First-principles data

Task: estimate the r²SCAN+rVV10 result for Bi4Au3CaBa2 (P-4m2, no. 115).
Answer: Fermi-level DOS including spin-orbit effects 0.17 per eV per atom

Task: estimate the r²SCAN result for Al2Zn2Sc (I4/mmm, no. 139).
Answer: mean Bader atomic volume of scandium 12.9 Å3, mean Bader atomic volume of zinc 24.1 Å3 and mean Bader atomic volume of aluminum 12.0 Å3

As measured, Pt2Si (I4/mmm) has a volume of 15.49 Å³/atom (diffraction).
Q: What does MS-B86bl give for Pt2Si (I4/mmm, no. 139)?
A: The mean atomic volume is 15.3 Å³ per atom.

Q: What does r²SCAN give for Sn4Ag3 (C2/m, no. 12)?
A: The computed band gap in the presence of spin-orbit coupling is 0.00 eV.

Task: estimate the HSE06 result for PuTl2Cl6 (C2/m, no. 12).
Answer: computed smallest valence-to-conduction band separation at the same k-point 2.55 eV

Task: estimate the r²SCAN result for GaV2C MAX phase.
Answer: ħω_p 4.0 eV, rms Fermi velocity 0.35 ×10⁶ m/s, N_↑(EF) + N_↓(EF) 0.60 per eV per atom, λ 0.32, transport electron-phonon coupling constant 0.36 and phonon energy ħω where cumulative λtr(ω) reaches λtr/2 32 meV

Task: estimate the r²SCAN+U+rVV10 result for alpha-V2CoO6 (201) (C2/m, no. 12).
Answer: surface ionisation energy 8.00 eV

Q: What does r²SCAN give for FeHf3Sc3Te2 (Amm2, no. 38)?
A: The electric field gradient (EFG) Vzz at iron nuclei is 4.63 ×10²¹ V/m², the asymmetry parameter of the electric field gradient at Fe is 0.62, the electric field gradient (EFG) Vzz at tellurium nuclei is -12.2 ×10²¹ V/m² and the asymmetry parameter of the electric field gradient at Te is 0.17.

Q: What does r²SCAN+rVV10 give for GeAsSe (C2/m, no. 12) (at 600 K)?
A: The intragranular κ_lat along the a axis (grain size 100 nm) is 0.55 W/m·K, the intragrain lattice thermal conductivity along b for a grain size of 100 nm is 5.8 W/m·K and the phonon thermal conductivity in the c direction inside one 100 nm grain is 1.8 W/m·K.

Task: estimate the r²SCAN+rVV10 result for C4H18CaCl2O8 (C2/c).
Answer: bulk modulus B0 22 GPa

Q: What does HSE06 give for AuFeF6 (R-3, no. 148) (remark: without LO-TO splitting)?
A: The top zone-centre optical mode is 586 1/cm.

Q: What does r²SCAN give for Ag substituting for Pd (5-fold site) in LaPd2SbP (Cmme) (1 in 12)?
A: The substitution energy is 1.53 eV.

Task: estimate the r²SCAN+rVV10 result for glassy Hf-Zr-O (cation ratio Hf:Zr = 87:13) (remark: a learned potential made the glass).
Answer: mean Born charge of Hf 5.00 e, mean Born charge of O -2.50 e and mean Born charge of Zr 5.15 e

Q: What does r²SCAN shifted to the HSE06 gap give for AgYCaSe3 (C2/m, no. 12)?
A: The computed offset of the absorption onset above the band gap is 0.74 eV, the direct optical absorption onset E_onset at 10 μm⁻¹ is 3.10 eV, the linear absorption coefficient (direct transitions, 589 nm) is 0.77 per μm and the photovoltaic efficiency limit of a 0.5 μm film from direct optical transitions is 14.1 %.

Task: estimate the r²SCAN+rVV10 result for K3PoS2 (P-62m).
Answer: electron occupation of the 3p subshell per potassium atom 6.0, centre of gravity of the occupied K 3p states with respect to the Fermi energy -14.30 eV, electron occupation of the 6p subshell per polonium atom 4.7, centre of gravity of the occupied Po 6p states with respect to the Fermi energy -1.65 eV, electron occupation of the 3p subshell per sulfur atom 4.8 and centre of gravity of the occupied S 3p states with respect to the Fermi energy -2.67 eV

Q: What does r²SCAN+rVV10 give for RbAuI2Br2 (P21/c)?
A: The effective mass of electrons at an angle of 13° to the normal of the ab plane is 1.5 m₀, the electron effective mass at 13° from the a axis is 3.1 m₀ and the electron mass parallel to the b-axis is 5.5 m₀.

Task: estimate the r²SCAN+rVV10 result for AgPrSb2 (P4/nmm, no. 129).
Answer: 450 nm reflectance 45 %, 550 nm reflectance 45 %, 633 nm reflectance 45 % and 650 nm reflectance 45 %

Q: What does r²SCAN+rVV10 give for C12H9BrN4O (P-1, no. 2)?
A: The electron occupation of the 2p subshell per nitrogen atom is 3.4, the centre of gravity of the occupied N 2p states with respect to the top of the valence band is -4.68 eV, the electron occupation of the 4p subshell per bromine atom is 5.0 and the centre of gravity of the occupied Br 4p states with respect to the top of the valence band is -2.58 eV.

Task: estimate the HSE06 result for Ba2LaZrO6 (C2/m) (at 4 GPa).
Answer: near-Fermi-level density of states (DOS, window half-width ≈ 0.2 eV) 0.783 states/eV per atom

Q: What does PBEsol give for Cu2RhAu (P4/mmm, no. 123)?
A: The near-Fermi-level density of states (DOS, window half-width ≈ 0.2 eV) is 0.758 states/eV per atom, the average Fermi velocity is 3.412 10⁵ m/s, the arithmetic mean of the Voigt and Reuss shear moduli is 44.17 GPa, the modulus of elasticity (Hill average) is 123.2 GPa, the C11 is 278.4 GPa and the C12 is 128.3 GPa.

Task: estimate the PBEsol result for Ti3GeC (110) (Cmcm, no. 63) (6.0 Å film).
Answer: electron work function 3.42 eV

Q: What does SG4 give for NaRb2CsF4 (Imm2, no. 44)?
A: The ⟨ε∞⟩ is 2.146 and the direction-averaged n(0) is 1.465.

Q: What does r²SCAN give for Sn4Au3Li (P63mc, no. 186)?
A: The Fermi-level DOS including spin-orbit effects is 0.28 per eV per atom.

Task: estimate the HSE06 result for ordered Sn0.25Si0.25Ge0.5 (Pm, no. 6).
Answer: mean atomic volume 25.0 Å³ per atom